First-principles data

According to DFT (r2SCAN), Pt$_{8}$Ni$_{2}$Nb (space group C2/m) has an electric field gradient V$_{zz}$ at Nb of -1.55 ×10²¹ V/m², a Nb quadrupolar asymmetry parameter η$_{Q}$ of 0.44, a Nb quadrupolar coupling magnitude of 12.0 MHz, a position of the highest-frequency peak in the niobium NQR spectrum of 1.97 MHz, an electric field gradient V$_{zz}$ at Ni of -4.08 ×10²¹ V/m² and a Ni quadrupolar asymmetry parameter η$_{Q}$ of 0.54. According to r²SCAN+U, at the ground state's structure, AlLaTeO$_{6}$ (space group P$\bar{3}$1c) has an estimated energy of the trivalent cerium 5d state below the bottom of the conduction band of -0.01 eV. At the TASK level, GaAsO$_{4}$ (gallium arsenate) (space group P2$_{1}$/c) (lattice fixed to that of ScAsO$_{4}$) shows an average electron effective mass of 0.23 m_e. At the DFT (r2SCAN) level, NaSbO$_{2}$F$_{2}$ (space group P2$_{1}$/c) shows a closest Sb–O contact distance of 1.94 Å, a closest Sb–F contact distance of 1.97 Å and a closest Na–F contact distance of 2.20 Å. At the DFT (r2SCAN) level, In$_{2}$Cu$_{5}$Ni (space group P4/mmm) shows a formation enthalpy of 0.00 eV/atom. At the DFT (r2SCAN) level, Rb4AuBr2Cl (space group P2/m) shows an a-axis length of 8.395 Å, a b-axis lattice constant of 4.839 Å, a length of lattice vector c of 8.419 Å, a theoretical density of 3.778 g cm⁻³, a nearest-neighbor distance averaged over all atoms of 3.401 Å and a lattice parameter β (conventional cell) of 109.4 °. According to r²SCAN+U+rVV10, Cr$_{3}$SeBr$_{7}$ (space group P3m1) has a magnetization of 0.37 T. At the DFT (r2SCAN) level, a $\mathrm{v_{O}}^{0}$ center in YBO$_{2}$Se (space group Cmc2$_{1}$) (Wyckoff position 4a at (0, 0.03, 0.08), O-rich limit) shows a formation energy of 5.60 eV. Experiment gives VO2 (P21/c) an electronic permittivity of 12 (295 K, infrared micro-transmission) and a refractive index of 2.51 (at 630 nm). At the r²SCAN+U and HSE06 level, VO$_{2}$ (vanadium dioxide) (space group I4/m) shows a high-frequency dielectric constant of 5.25, an ε$_{ion}$ of 26.9, a refr. index of 2.29, a Δn of 0.091, a below-bandgap Fresnel reflectance of 0.154 and an α$_{el}$ of 5.05 Å³ per formula unit. According to DFT (r2SCAN), MgCd2S3 (space group Imm2) has an isochoric specific heat capacity (298 K) of 0.394 J/(g K). In experiments on unstrained Ti3Ta (phase not stated), the band gap is 0 eV (a metal, no gap). According to HISS, Ti$_{3}$Ta (space group I4/mmm) (lattice fixed to that of TaAl$_{3}$) has a theoretical energy band gap of 0.00 eV. At the r²SCAN+rVV10 level, BiTlCs$_{2}$Br$_{6}$ (space group P2$_{1}$/c) shows an electric field gradient V$_{zz}$ at Cs of -2.35 ×10²¹ V/m², a Cs quadrupolar asymmetry parameter η$_{Q}$ of 0.79, a Cs quadrupolar coupling magnitude of 0.195 MHz, a position of the highest-frequency peak in the cesium NQR spectrum of 0.039 MHz, an electric field gradient V$_{zz}$ at Tl of 3.50 ×10²¹ V/m² and a Tl quadrupolar asymmetry parameter η$_{Q}$ of 0.51. According to hybrid DFT (HSE06), RbF·H$_{2}$O (space group Pnma) has an atomic volume of 14.5 Å^3/atom. At the DFT (r2SCAN) level, Mg2RhGa3 (space group C2/c) shows an average imaginary part of the interband relative permittivity (800–2500 nm) of 33. At the r²SCAN+rVV10 level, Bi$_{3}$GaBa (space group Pmn2$_{1}$) shows an orbital-resolved DOS at E$_{F}$ for Ba 5d (eV⁻¹ per Ba atom) of 0.42, an orbital-resolved DOS at E$_{F}$ for Ga 4s (eV⁻¹ per Ga atom) of 0.13, an orbital-resolved DOS at E$_{F}$ for Ga 4p (eV⁻¹ per Ga atom) of 0.22, an orbital-resolved DOS at E$_{F}$ for Bi 6s (eV⁻¹ per Bi atom) of 0.042 and an orbital-resolved DOS at E$_{F}$ for Bi 6p (eV⁻¹ per Bi atom) of 0.52. At the r²SCAN+U level, LiFeP$_{2}$O$_{7}$ (lithium iron(III) pyrophosphate) (space group P2$_{1}$) (T/K = 300) shows a κ$_{lat}$ (a axis) of 4.5 W/m·K, a b-axis lattice thermal conductivity of 3.7 W/m·K and a phonon thermal conductivity parallel to c of 4.0 W/m·K. According to r²SCAN+rVV10 with dielectric-dependent hybrid r²SCAN band edges, F-43m AlSb(111)B on F-43m InP(111)A, fit 3 (remark: not checked against measurements) has a hole barrier from AlSb into InP of 0.76 eV and an electron barrier from InP into AlSb of 0.90 eV. According to DFT (r2SCAN), Zn$_{3}$Ca$_{4}$F$_{14}$ (space group P$\bar{6}$2m) (remark: signs depend on the cell's orientation) has a r11 Pockels coefficient of -1.55 pm/V. At the DFT (PBEsol) level, YRu2P2 (space group I4/mmm) shows a formation enthalpy of -1.12 eV/atom. At the DFT (r2SCAN) level, CuNiMg$_{4}$ (space group P4/mcc) shows an elastic constant C$_{11}$ of 91.4 GPa, an elastic constant C$_{12}$ of 61.7 GPa, an elastic constant C$_{13}$ of 37.7 GPa, an elastic constant C$_{33}$ of 111 GPa, an elastic constant C$_{44}$ of 33.8 GPa and an elastic constant C$_{66}$ of 43.3 GPa. At the r²SCAN+rVV10 level, a film of cubic CuCl(110) on rhombohedral B$_{6}$P(10$\bar{1}$1) shows a shortest distance across the interface of 1.86 Å and an interface dipole (ID) of -1.12 eV. According to r²SCAN+rVV10, GaCuICl$_{3}$ (space group P1) has a distance to the convex hull of 12 meV atom⁻¹, a cohesive energy of 3.06 eV/atom, a theoretical density of 3.73 g cm⁻³ and a ΔE$_{f}$ with SOC of -0.963 eV/atom. At the r²SCAN with HSE06 band edges level, a $\mathrm{Hg_{i}}$ center in ordered Hg$_{0.5}$Zn$_{0.5}$S (space group P$\bar{4}$m2) (remark: further charges may be stable) shows an ε(0/2+) − E$_{v}$ of 1.43 eV and an E$_{c}$ − ε(0/2+) of 0.11 eV. According to r²SCAN+rVV10, AgLaBaTe$_{2}$S (space group Cmcm) has an elastic constant C$_{11}$ of 77.7 GPa, an elastic constant C$_{12}$ of 30.7 GPa, an elastic constant C$_{13}$ of 25.7 GPa, an elastic constant C$_{22}$ of 65.0 GPa, an elastic constant C$_{23}$ of 30.3 GPa and an elastic constant C$_{33}$ of 89.9 GPa. According to DFT (r2SCAN), Sn$_{6}$Rh$_{4}$Sc (space group I$\bar{4}$2m) has a closest Rh–Sn contact distance of 2.57 Å and a closest Sc–Rh contact distance of 3.12 Å. At the hybrid DFT (HSE06) level, arsenic diffusing interstitially in diamond-cubic germanium (charge state 0, unpaired electrons: 1) shows a barrier to long-range migration in 3D of 0.12 eV. At the DFT (r2SCAN) level, TaBF$_{8}$ (space group P2$_{1}$2$_{1}$2$_{1}$) shows a total magnetic moment per atom of 0.00 μB per atom. According to DFT (r2SCAN), Al$_{12}$MgSc$_{3}$ (space group P4/mmm) (remark: metallic, and in good metals electrons carry most of the heat) has a Pugh's ductility index (B/G) of 1.38, a speed of longitudinal sound waves of 7.73 km/s, a S-wave velocity V$_{S}$ of 4.69 km/s, an average sound velocity of 5.19 km/s, a Debye temperature θ$_{D}$ of 599 K and a theoretical minimum κ$_{L}$ of 1.4 W/m·K. At the r²SCAN with HSE06 band edges level, a $\mathrm{Mo_{V}}$ center in VCu$_{3}$Te$_{3}$S (space group R3m) (under the most favorable growth conditions for the defect) (remark: further charges may be stable) shows a defect formation energy E^f for a mid-gap Fermi level of 0.71 eV. According to r²SCAN+rVV10, PtSi2P4 (space group P-3) has a theoretical direct band gap of 1.35 eV. According to r²SCAN+SOC, Ti2VPd (space group P4/mmm) has a magneto-crystalline anisotropy energy density K$_{MCA}$ of 0.065 MJ/m³ and an E$_{MCA}$ of 0.025 meV per magnetic atom. According to DFT (r2SCAN), Ba3Ag2Zn9 (space group Immm) has an interband contribution to ε$_{2}$ at 3 eV of 9.3 and an interband contribution to ε$_{2}$ at 5 eV of 3.8.